r²SCAN+rVV10 run on BaYAu2Sb2 (P-3m1) finished: field gradient Vzz (Sb) = -11.9 ×10²¹ V/m², field gradient's asymmetry (Sb) = 0.00, quadrupole coupling size (Sb) = 157 MHz, highest NQR line (Sb) = 47.0 MHz
PBEsol run on orthorhombic GaAuV4 (Cmmm, orthorhombic) finished: lowest optical phonon at the zone centre (negative if imaginary) = 68.48 cm⁻¹, electron-phonon coupling constant λ = 0.699, electrons' mean free path at 300 K = 1.664 nm
DD-r²SCANH with spin-orbit coupling run on tetragonal ZnCdMg2S4 (I-42m, tetragonal) finished: excess of the least direct gap over the band gap by DD-r2SCANH = 0.00 eV
r²SCAN with HSE06 band edges run on half-Heusler NiYSb, O incorporated on the Sb sublattice, in the growth limit that most favours this defect finished: formation energy with Fermi level at valence band top (charge +1) = 4.38 eV, formation energy with Fermi level at valence band top (charge 0) = 4.49 eV
r²SCAN run on trigonal Tl2SnP2O8 (P-3, trigonal) finished: field gradient Vzz (Tl) = 2.25 ×10²¹ V/m², field gradient's asymmetry (Tl) = 0.00, field gradient Vzz (Sn) = -0.64 ×10²¹ V/m², field gradient's asymmetry (Sn) = 0.00, field gradient Vzz (P) = -2.50 ×10²¹ V/m², field gradient's asymmetry (P) = 0.00
r²SCAN run on rhombohedral GaScNa2Cs4F12 (R-3m, rhombohedral) finished: energy above hull = 0.0 meV/atom, cohesive energy = 4.45 eV/atom, density = 4.37 g/cm³
r²SCAN run on Al4SnO7 (Pmn21), at 300 K finished: frequency below which heat is carried in 100 nm grains (50%) = 76 cm-1, frequency below which heat is carried in 100 nm grains (90%) = 351 cm-1
r²SCAN+rVV10 run on R-3c Al2O3(0001) on F-43m AlAs(110), fit 2 finished: work of separation = 1.09 J/m², shortest distance across = 1.71 Å, interface dipole = -1.19 eV
r²SCAN+SOC run on C5H4ClGeNOS (P21/c) finished: valence spin splitting = 0.00 meV, valence spin splitting coefficient α = 0.00 eV Å, conduction spin splitting = 0.00 meV, conduction spin splitting coefficient α = 0.00 eV Å
r²SCAN run on Nb2Co2Au (P4/mbm) finished: absorption of a small sphere in water (400 to 700 nm) = 8.1 μm²/μm³, absorption of a small sphere in water (700 to 1350 nm) = 3.9 μm²/μm³
r²SCAN+rVV10 run on tetragonal MgAg2AsSe4 (I-4, tetragonal) finished: daylight through a 10 nm film = 61 %, width of hyperbolic range = 0.20 eV, mean interband ε2 from 800 to 2500 nm = 3.0
r²SCAN run on trigonal SrGeTeO6 (P-31c, trigonal) finished: energy above hull = 0.0 meV/atom, cohesive energy = 4.75 eV/atom, density = 5.24 g/cm³, formation energy with spin-orbit coupling = -1.965 eV/atom
r²SCAN run on Mn3Ir (Pmmn) finished: mean Bader charge (Mn) = 0.56 e, mean Bader charge (Ir) = -1.67 e
r²SCAN run on orthorhombic Al3MnY (Pnma, orthorhombic) finished: nearest neighbours (Mn–Al) = 2.47 Å, nearest neighbours (Y–Mn) = 3.07 Å
r²SCAN run on Sc2CdS4 thiospinel finished: static dielectric constant = 14.8
r²SCAN with HSE06 band edges run on trigonal barium zinc niobate (P-3m1, trigonal), Al incorporated on the Zn sublattice, in the growth limit that most favours this defect (remark: further charges may be stable) finished: formation energy with Fermi level at valence band top (charge +1) = -3.45 eV
vdW-DF2 run on orthorhombic CdEuGeS4 (Ama2, orthorhombic) finished: formation energy = -1.04 eV per atom
HSE06 run on tetragonal CuZrSi2 (P4/nmm, tetragonal), fixed ZrCuGe2 cell finished: computed band gap = 0.00 eV
r²SCAN+rVV10 run on monoclinic InTaO4(010)/orthorhombic ScAlN2(010) [wurtzite (10-10)] interface finished: work of separation = 2.19 J/m², shortest distance across = 2.10 Å, interface dipole = 1.02 eV
r²SCAN run on orthorhombic In4CuLa (Cmcm, orthorhombic) finished: permittivity at 633 nm (ε1) = -12, permittivity at 633 nm (ε2) = 23
r²SCAN run on rhombohedral IrLaAs2 (R-3m, rhombohedral) finished: volume = 20.6 Å³ per atom
r²SCAN+U run on tetragonal FeAg2F6 (P4_2/mnm, tetragonal) finished: site moments (Ag) = -0.29 μB, site moments (Fe) = 4.00 μB
r²SCAN+rVV10 run on monoclinic NpRh2Cs2S6 (C2/m, monoclinic) finished: band centre from the valence band top (filled shells, Np 5f) = -0.66 eV, electrons per atom (filled shells, S 3p) = 4.5, band centre from the valence band top (filled shells, S 3p) = -3.08 eV
r²SCAN run on trigonal chromium(III) telluride (P-31c, trigonal) finished: volume = 25.7 Å³ per atom; vs experiment: volume 24.27 Å³/atom (diffraction)
r²SCAN run on monoclinic RhSbP (P2_1/c, monoclinic), at 600 kelvin finished: lattice thermal conductivity (a) = 12 W/(m K), lattice thermal conductivity (b) = 12 W/(m K), lattice thermal conductivity (c) = 12 W/(m K)
PBEsol run on monoclinic CdZn2MgTe2Se2 (Pm, monoclinic) finished: bulk modulus = 48 GPa
PBEsol run on BeTiIrAl (F-43m) finished: elastic constant C44 = 137.0 GPa, Poisson's ratio (Hill average) = 0.326, longitudinal speed of sound in a polycrystal = 5.774 km/s, transverse speed of sound in a polycrystal = 2.935 km/s, elastic Debye temperature = 414.8 K
r²SCAN run on rhombohedral aluminum perrhenate (R3c, rhombohedral), (11-20) face finished: surface energy = 0.32 J/m²
r²SCAN+rVV10 run on trigonal RhGdI (P-3m1, trigonal) finished: volume = 29.1 Å³ per atom
HSE06 run on rhombohedral BaTl2Te2 (R-3m, rhombohedral) finished: computed band gap = 1.78 eV
r²SCAN with HSE06 band edges run on monoclinic AgSnO5As (C2/c, monoclinic), Dy incorporated on the Ag sublattice, reservoirs: phases into which the host would decompose (remark: further charges may be stable) finished: formation energy with Fermi level in mid gap = 1.26 eV
r²SCAN run on monoclinic Os3YO9 (P2_1/m, monoclinic) finished: distance to the next valence band of its spin = 0.00 eV